HSE run on cubic pyrochlore Bi2Ti2O7 finished: calculated least direct gap = 3.90 eV, calculated band gap with spin-orbit coupling = 3.38 eV, calculated least direct gap with spin-orbit coupling = 3.38 eV; vs lab value: band gap = 2.9 eV (powder), band gap = 2.8 eV (pyrochlore, approximate)
HSE run on monoclinic C12H14O2S (No. 4) finished: calculated least direct gap = 3.65 eV, calculated band gap with spin-orbit coupling = 3.54 eV
HSE run on C16H11Cl2NOS (P-1) finished: calculated least direct gap = 3.70 eV, calculated band gap with spin-orbit coupling = 3.68 eV
r²SCAN run on orthorhombic PdS2 finished: calculated least direct gap = 1.21 eV
r²SCAN+rVV10 run on monoclinic C13H17BrO5S (No. 4) finished: calculated least direct gap = 4.32 eV
HSE run on orthorhombic CuPu3S6 (No. 36) finished: calculated least direct gap = 0.63 eV
HSE run on monoclinic TlCuPdCl6 (No. 5) finished: calculated least direct gap = 1.57 eV
HSE run on Mg2PtNpO8 (Cmmm) finished: calculated least direct gap = 1.00 eV
HSE run on rhombohedral Fe3O2(O2)3 (No. 166) finished: calculated least direct gap = 0.07 eV, density = 4.13 g/cm³, energy above competing phases = 361 meV/atom
HSE run on orthorhombic K2RuONBr5 (No. 62) finished: calculated least direct gap = 3.11 eV, calculated band gap with spin-orbit coupling = 3.09 eV
HSE run on tetragonal Nd2Fe2O3Se2 (No. 139) (remark: 4f levels left out) finished: calculated least direct gap = 3.00 eV
HSE run on cubic Cs2KRhI6 (No. 225) finished: calculated least direct gap = 1.95 eV, calculated band gap with spin-orbit coupling = 1.76 eV, calculated least direct gap with spin-orbit coupling = 1.89 eV
HSE run on La3NbO4Se2F2 (Pnma) finished: calculated least direct gap = 2.66 eV, calculated band gap with spin-orbit coupling = 2.60 eV
r²SCAN+rVV10 run on KLiTlCl3 (P21/m) finished: calculated least direct gap = 4.19 eV, calculated band gap with spin-orbit coupling = 3.97 eV
HSE run on monoclinic PbZrO3 (No. 8) finished: calculated least direct gap = 3.66 eV, calculated band gap with spin-orbit coupling = 3.41 eV, calculated least direct gap with spin-orbit coupling = 3.41 eV
HSE run on KMgRhCl6 (P312) finished: calculated least direct gap = 3.63 eV, calculated band gap with spin-orbit coupling = 3.54 eV
HSE run on tetragonal Eu2VO4(SO4) (No. 119) finished: calculated least direct gap = 0.27 eV
HSE run on triclinic NiV3O9 (No. 2) finished: calculated least direct gap = 2.32 eV
HLE17 run on cooperite (PtS), at the r²SCAN equilibrium geometry finished: calculated least direct gap = 0.40 eV; vs lab value: optical gap = 1.4 eV (at an unstated temperature, by diffuse reflectance)
HSE run on trigonal Mg2Ga2SeS4 (No. 164) finished: calculated least direct gap = 1.34 eV
HSE run on K2PdBi2 (Cmcm) finished: calculated least direct gap = 0.85 eV, calculated band gap with spin-orbit coupling = 0.49 eV, calculated least direct gap with spin-orbit coupling = 1.01 eV
HSE run on monoclinic Cd2PdPuO6 (No. 12) finished: calculated least direct gap = 2.04 eV
HSE run on Ba3AsN (P63/mmc) finished: calculated least direct gap = 1.46 eV, calculated band gap with spin-orbit coupling = 1.42 eV
r²SCAN+U run on tetragonal CoNb2O6 (No. 136) finished: calculated least direct gap = 2.44 eV